Calculated properties

[an optimally tuned hybrid with spin-orbit coupling] MgHgSe2 (space group I-42d, #122): calculated band gap = 2.04 eV
[DFT-HSE06] Sc4CSe3 (space group Cmmm, #65): calculated band gap = 0.00 eV
[r²SCAN+rVV10] NdMg2(111) (Fd-3m) grown on HfO2(101) (P4_2/nmc) (remark: this method failed a lab check: work of separation): work of separation = 1.55 J/m²
[DFT-r2SCAN] LiCa2SiN3 (space group P2_1/c, #14), at a temperature of 600 K: cubic forces at classical thermal displacements percent of harmonic = 20, four phonon percent of heat carrying phonons scattering = 15, tunnelling percent of conductivity = 39
[DFT-r2SCAN] Ta5MnRu6 (space group Immm, #71): states at the Fermi level = 0.73 per eV per atom
[DFT-r2SCAN] KTlRuF6 (space group I-4m2, #119): shear modulus = 7.7 GPa, Young's modulus = 20.8 GPa, Poisson ratio = 0.34, density = 5.07 g/cm³, hydrostatic bulk modulus = 22.2 GPa, universal anisotropy index = 0.05
[r²SCAN+rVV10] ThTe2Br2 (space group C2/m, #12): nearest neighbours (Te–Te) = 2.76 Å, nearest neighbours (Th–Br) = 2.93 Å
[r²SCAN+rVV10] Ba2MnTeSe2 (space group Pnma, #62): mean on site force constant (Ba) = 63 N/m, mean on site force constant (Mn) = 101 N/m, mean on site force constant (Te) = 83 N/m, mean on site force constant (Se) = 76 N/m
[SG4] Ti6Ga2Se (space group Fm-3m): calculated smallest direct gap = 0.257 eV
[r²SCAN+SOC] CdZn3Se3Te (space group Cm, #8) (remark: doubtful: it includes the strain energy of another functional's geometry): formation energy = -0.70 eV per atom
[HSE12s] ZrSn3S8 (space group P3m1, #156): calculated widest gap near the Fermi level = 1.949 eV, calculated gap between filled and empty levels = 1.949 eV
[r²SCAN+rVV10] BaP4Te2 (101) surface (space group Pnma, #62), terminated by a half layer of Te over Ba, from the bulk band edges: surface electron affinity = 3.37 eV
[r²SCAN+U] LuTiO3 perovskite, at a temperature of 300 K: lattice thermal conductivity within one 100 nm grain (a) = 3.2 W/(m K), lattice thermal conductivity within one 100 nm grain (b) = 3.3 W/(m K), lattice thermal conductivity within one 100 nm grain (c) = 3.0 W/(m K)
[DFT-r2SCAN] MgGa2GeO6 (space group C2/c): rms displacement at 298 K (Mg, a) = 0.136 Å, rms displacement at 298 K (Mg, b) = 0.091 Å, rms displacement at 298 K (Mg, c) = 0.076 Å, rms displacement at 298 K (Ga, a) = 0.075 Å, rms displacement at 298 K (Ga, b) = 0.074 Å, rms displacement at 298 K (Ga, c) = 0.073 Å
[DFT-r2SCAN] SmGdO2S (space group P3m1, #156): electron effective mass = 0.84 electron masses
[r²SCAN+rVV10 with HSE06 band edges] SrHfO3(101) (Pnma)/SrTiO3(100) (Pm-3m), lattice match 3: valence offset (film less substrate) = -0.402 eV, conduction offset (film less substrate) = 2.01 eV
[r²SCAN + spin-orbit coupling] LaSF (space group P4/nmm, #129): undoped conductivity over relaxation time (a, 900 K) = 9.1e-05 ×10¹⁸ per Ω m s, undoped conductivity over relaxation time (c, 900 K) = 4.2e-05 ×10¹⁸ per Ω m s
[DFT-r2SCAN] Sc4GeSbTe2 (space group P2/m, #10): shear modulus = 44.2 GPa, Young's modulus = 110 GPa, Poisson ratio = 0.24, density = 5.33 g/cm³, hydrostatic bulk modulus = 69.9 GPa, universal anisotropy index = 0.48
[DFT-r2SCAN] CdHfO3 (space group R-3, #148), under biaxial strain of +0.8% in the (10-10) plane: lowest optical phonon at the zone centre (negative if imaginary) = 103.4 cm⁻¹
[r²SCAN+U] Zn2Fe3RhO8 (space group R-3m, #166): highest mode slope = 5.0 cm-1/GPa, highest mode Gruneisen parameter = 1.45, least Gruneisen parameter of modes from 50 cm-1 = -1.1, bulk modulus = 189 GPa
[r²SCAN+U] Na3V(SO4)3 (space group P-1, #2): mean Bader basin volume (Na) = 9.1 Å³, mean Bader basin volume (V) = 7.9 Å³, mean Bader basin volume (S) = 3.4 Å³, mean Bader basin volume (O) = 15.8 Å³
[DFT-r2SCAN] Mg8Ir2Au (space group C2/m): calculated band gap = 0.00 eV
[DFT-r2SCAN] RhPt2Sn4 (space group C2/m, #12): nearest neighbours (Rh–Sn) = 2.67 Å, nearest neighbours (Pt–Sn) = 2.70 Å
[DFT-PBEsol] HgAsP (space group R3m): lattice constant a = 3.393 Å, lattice constant c = 21.40 Å, density = 7.156 g/cm³, mean distance to the nearest neighbour = 2.710 Å
[PET-OMat-S (machine-learned potential)] NbSn2 (space group Fddd, #70): volume = 22.8 Å³ per atom; vs experiment: volume = 22.12 Å³/atom (diffraction)
[DFT-r2SCAN] Ti4CrCo10Ge5 (space group R-3m, #166): states at the Fermi level per eV per atom of its element (Ti 3d) = 0.38, states at the Fermi level per eV per atom of its element (Cr 3d) = 0.87, states at the Fermi level per eV per atom of its element (Co 3d) = 0.17, states at the Fermi level per eV per atom of its element (Ge 4s) = 0.012, states at the Fermi level per eV per atom of its element (Ge 4p) = 0.11
[DFT-HSE06] amorphous TeO2, As on Te's site (remark: this method missed its lab check; a learned potential made the glass): standard deviation over sites of the vertical level above valence band (charge 0 to +1) = 0.32 eV, standard deviation over sites of the vertical level above valence band (charge 0 to -1) = 0.36 eV
[DFT-r2SCAN] BaSnV2O8 (space group C2/m, #12): calculated least direct gap = 3.94 eV, calculated band gap with spin-orbit coupling = 3.67 eV
[a dielectric-dependent hybrid + spin-orbit coupling] KxNa1−xSbO3 (x = 0.5)–KNbO3 heterointerface, coherently strained to (001)-oriented KNbO3 (remark: this method failed a lab check: barrier for electrons): electron barrier from the first layer into the second = 1.397 eV
[DFT-r2SCAN] Ti3CoPd2Ge3 (space group Amm2, #38), under biaxial strain of -0.5% in the (001) plane: density of states within about 0.2 eV of the Fermi level = 0.754 states/eV per atom, energy relative to the unstrained cell = 0.674 meV/atom, mean in-plane stress, positive in tension = -1.285 GPa
[r²SCAN+rVV10] Pd13Te3(110) (Fd-3m) grown on InGaSb2(100) (P-4m2) [zincblende (110)] (remark: this method failed a lab check: work of separation): work of separation = 1.99 J/m²
[r²SCAN+rVV10] KNaSe (space group Pnma, #62): density = 2.86 g/cm³, energy above competing phases = -44 meV/atom, cohesive energy = 2.91 eV/atom